Simulation summary

* MgPb2S2Se (Immm): PBEsol hole mass (harmonic mean over directions) 0.226 m_e
* silver thioarsenate (Ag₃AsS₄) (Pmn2₁, #31), under biaxial strain of +2% in the (100) plane, other dimensions fixed: PBEsol (remark: doubtful: the gap is so narrow that the bands may be inverted) hole mass (harmonic mean over directions) 0.300 m_e
* C₃F₃BrN₂S₃ (P2₁/m, #11): r2SCAN+D3(BJ)+SOC (remark: doubtful) hole mass (harmonic mean over directions) 2.562 m_e
* chlorine (Cl) (Cmce, #64), 6 GPa: r2SCAN+D3(BJ) (remark: doubtful) hole mass (harmonic mean over directions) 2.611 m_e
* CsClF₆ (R3̄m, #166): PBEsol (remark: doubtful) hole mass (harmonic mean over directions) 6.668 m_e
* Mg₂Cd₂Zn₂Se₅S (C2, #5): r2SCAN-L hole mass (harmonic mean over directions) 0.418 m_e
* half-Heusler TaIrSn: AM05 hole mass (harmonic mean over directions) 0.686 m_e
* Mg4SiGe3P2As6 (P1), -1.5% uniaxial strain along [001]: r²SCAN hole mass (harmonic mean over directions) 0.259 m_e, energy relative to the unstrained cell 1.319 meV/atom, uniaxial stress, positive in tension -1.180 GPa
* RhSeBr (P3m1, #156): LDA (remark: doubtful) hole mass (harmonic mean over directions) 0.836 m_e
* Cu₂ZnGa₂S₅ (Cm, #8): r²SCAN hole mass (harmonic mean over directions) 0.723 m_e
* nickel selenite (NiSeO₃) (Pnma, #62): r2SCAN+rVV10 (remark: not the ground state) hole mass (harmonic mean over directions) 2.218 m_e, largest spin moment on one atom 1.708 μB; vs measured: ordered moment = 2.11 μB (for Ni, 2.3 K, neutron powder diffraction)
* C₂H₈N₂ (P2₁/c, #14), 3 GPa: LDA (remark: doubtful) hole mass (harmonic mean over directions) 1.030 m_e
* C₅H₅BrClN (Pca2₁, #29), 1 GPa: r²SCAN (remark: doubtful) hole mass (harmonic mean over directions) 3.653 m_e
* magnesium titanate (MgTiO₃) (P4mm, #99): r2SCAN+D3(BJ) (remark: doubtful) hole mass (harmonic mean over directions) 1.394 m_e
* Na₂ScInCl₆ (R3, #146), uniaxial strain ε = +1.5% along [11̄00]: r²SCAN (remark: doubtful) hole mass (harmonic mean over directions) 8.902 m_e
* strontium metatantalate (SrTa₂O₆) (P3̄1m, #162), +1.2% (101̄0) biaxial strain: PBEsol (remark: doubtful) hole mass (harmonic mean over directions) 4.299 m_e